Calculated properties

When MgGa$_2$SnAs$_4$ (space group I$\bar{4}$2m) is calculated with HSE, the calculated bandgap energy is 1.1 eV.
We ran GGA-PBEsol on BaV$_2$O$_6$ (space group C2/m) (remark: without LO-TO splitting) and found that its maximum zone-center phonon frequency (no LO-TO splitting) is 986 cm-1.
We ran r²SCAN on LaRhSi$_3$ (space group I4mm) and found that its Drude plasma frequency is 4.20 eV, its RMS Fermi velocity is 5.79 ×10⁵ m/s, its interconnect figure of merit ρλ is 17.2 ×10⁻¹⁶ Ω m², its lowest Drude plasma frequency is 3.96 eV, its largest principal value of ω$_p$ is 4.32 eV and its resistivity scaling figure of merit ρλ for the best axis is 16.7 ×10⁻¹⁶ Ω m².
We ran HSE on LiScHf$_4$Zr$_{15}$O$_{39}$ (space group P1) and found that its calculated bandgap energy is 2.2 eV.
When conduction-band electrons in Sr$_3$MoO$_6$ (space group P2$_1$/c) is calculated with HSE06 + SOC, the highest power factor normalised by the relaxation time at room temperature is 11 ×10¹⁰ W/(m K² s), the highest power factor normalised by the relaxation time at 600 K is 27 ×10¹⁰ W/(m K² s) and the highest power factor normalised by the relaxation time at 900 K is 34 ×10¹⁰ W/(m K² s).
When interstitial H in Dy2O3 (space group P-3m1) (in the growth that favours it most) is calculated with r²SCAN with HSE06 band edges, the E$_{form}$ at the VBM (q = +1) is -1.31 eV and the E$_{form}$ at the VBM (q = -1) is 5.39 eV.
We ran r²SCAN on Mg$_2$Sc$_3$TiS$_8$ (space group R$\bar{3}$m) and found that its paramagnetic Curie temperature θ$_p$ is 9.4 K.
We ran r²SCAN on Ti4Ta2In (space group C2/m) and found that its tantalum site moment is -0.11 Bohr magnetons and its indium site moment is -0.05 Bohr magnetons.
We ran MACE-MPA-0 (machine-learned potential) on Ga$_5$AlAs$_4$Sb$_2$ (space group Pmm2) and found that its enthalpy of formation is -0.3 eV atom⁻¹.
We ran r²SCAN on HfW$_2$Mn$_9$ (space group R$\bar{3}$m) and found that its elastic modulus c$_{11}$ is 228 GPa, its elastic modulus c$_{12}$ is 40.2 GPa, its elastic modulus c$_{13}$ is 41.0 GPa, its elastic modulus c$_{33}$ is 236 GPa, its elastic modulus c$_{44}$ is 85.2 GPa and its elastic modulus c$_{14}$ is 1.7 GPa.
We ran r²SCAN+rVV10 on CdGa$_4$Sb$_4$S (space group R3m) (at 600 K) and found that its size of cubic forces relative to harmonic forces in per cent for classical thermal motion is 26, its four-phonon scattering as a percentage of all scattering of heat-carrying phonons is 28 and its percentage contribution of tunneling to thermal conductivity is 2.
When SrC$_2$ (space group Pa$\bar{3}$) is calculated with GGA-PBEsol, the volume is 19 Å3/atom. Experiment gives SrC2 (I4/mmm) a volume of 19.09 Å³/atom (diffraction).
When C$_{17}$H$_{11}$CoN$_3$O$_4$ (space group Pc) is calculated with r²SCAN+rVV10, the energy above the convex hull is 212 meV/atom, the cohesive energy is 5.42 eV atom⁻¹ and the mass density is 1.77 g/cm3.
When substitutional Cr on the Nb site in R-Nb$_2$O$_5$ is calculated with r²SCAN with HSE06 band edges, the transition level ε(0/-) measured from the VBM is 2.35 eV, the transition level ε(0/-) measured down from the CBM is 1.37 eV, the transition level ε(-/2-) measured from the VBM is 2.73 eV and the transition level ε(-/2-) measured down from the CBM is 1.00 eV.
We ran r²SCAN on La2FeAlO6 (space group R-3) and found that its magnetic moment is 0.0 μB/atom.
When Ca$_2$OsN$_4$ (space group P2$_1$) is calculated with r²SCAN + SOC, the magnitude of the valence-band spin splitting is 31 meV, the SOC-induced conduction-band spin splitting is 0.00 meV and the spin-splitting strength α in the conduction band is 0.08 eV Å.
When Ca$_3$CdCl$_8$ (space group R$\bar{3}$m) is calculated with r²SCAN+rVV10, the V$_{zz}$(Ca) is 1.52 ×10²¹ V/m², the EFG asymmetry (Ca) is 0.08, the magnitude of e²qQ/h at the Ca site is 1.50 MHz, the max. NQR freq. (Ca) is 0.322 MHz, the V$_{zz}$(Cd) is 2.79 ×10²¹ V/m² and the EFG asymmetry (Cd) is 0.00.
When PbTiO$_4$ (space group I4$_1$md) is calculated with r²SCAN+rVV10, the mass density is 7.33 g/cm3, the energy above the convex hull of competing phases is 73 meV/atom and the cohesive energy is 5.37 eV atom⁻¹.
When AlCu$_5$ (space group P2/m) is calculated with r²SCAN, the density of states within about 0.2 eV of the Fermi energy is 0.264 states/eV per atom.
When Ca$_2$As$_2$Te (space group I4/mmm) is calculated with r²SCAN+rVV10, the unscreened Drude plasma energy is 5.87 eV, the lowest principal unscreened plasma frequency is 0.16 eV, the energy of the lowest-lying plasmon is 14.88 eV, the plasmonic FOM (−Re ε/Im ε) at 633 nm is 2.2 and the absorptance averaged over the solar spectrum in the opaque limit is 41 %.
We ran r²SCAN on YScRh (space group P$\bar{6}$2m) and found that its V$_{zz}$(Y) is 3.07 ×10²¹ V/m², its EFG asymmetry (Y) is 0.78, its V$_{zz}$(Sc) is 1.09 ×10²¹ V/m², its EFG asymmetry (Sc) is 0.67, its magnitude of e²qQ/h at the Sc site is 5.81 MHz and its max. NQR freq. (Sc) is 1.19 MHz.
We ran r²SCAN+U+rVV10 on C3H7CoNO7 (space group P212121, no. 19) and found that its shear modulus is 15.4 GPa, its Young's modulus (Y) is 37.3 GPa, its Poisson's ratio σ is 0.21, its mass density is 2.01 g/cm3, its bulk modulus is 19.8 GPa and its universal anisotropy index A^U is 1.4.
We ran r²SCAN on TaNi$_2$Ir (space group Cmcm) and found that its CIELAB lightness is 82, its CIELAB a* is 1, its CIELAB b* is -1 and its C*$_{ab}$ is 1.
When CdPbMg$_2$O$_4$ (space group Pmm2) is calculated with rev-vdW-DF2, the effective mass of electrons is 0.51 mₑ.
We ran r²SCAN+rVV10 on tetragonal WSi$_2$(001) with an orthorhombic Si$_2$N$_2$O(110) overlayer (remark: an idealized interface; this method failed its lab check) and found that its frozen-ion inverse interfacial capacitance is 0.0 m²/F and its interface contribution to EOT (frozen ions) is 0.0 angstrom.
When Cs4US5 (space group I4) is calculated with r²SCAN+rVV10, the NN U–S separation is 2.50 angstrom and the NN Cs–S separation is 3.38 angstrom.
We ran r²SCAN on FePt$_5$ (space group Amm2) and found that its electronic density of states N(E$_F$) with SO coupling is 0.84 per eV per atom and its E$_{coh}$ (SOC) is 5.18 eV atom⁻¹.
We ran r²SCAN+rVV10 on YIn$_3$Te$_4$ (space group R$\bar{3}$m) and found that its maximum ρλ over the transport axes is 179 ×10⁻¹⁶ Ω m².
We ran r²SCAN on Ti$_4$Nb$_4$Ir (space group I4/mmm) and found that its real part ε$_1$ of the complex permittivity for 633 nm light is -6.2 and its imaginary relative permittivity (2nk) at 633 nm is 28.
We ran DD-RSH-CAM on H at an interstitial site in titanite-type CaGe$_2$O$_5$ (space group C2/c) and found that its transition level ε(+/-) measured from the VBM is 5.53 eV and its transition level ε(+/-) measured down from the CBM is 0.84 eV.
When Mn substituting for Mo (site 2 of 3) in TiNbMo6 (space group P4/mmm) (1 in 24) is calculated with SevenNet-l3i5 (machine-learned potential), the substitution energy E$_{sub}$ is 0.2 eV.
When HoGa (space group Cmcm) is calculated with r²SCAN, the elastic modulus c$_{11}$ is 119 GPa, the elastic modulus c$_{12}$ is 45.7 GPa, the elastic modulus c$_{13}$ is 55.4 GPa, the elastic modulus c$_{22}$ is 150 GPa, the elastic modulus c$_{23}$ is 37.8 GPa and the elastic modulus c$_{33}$ is 131 GPa.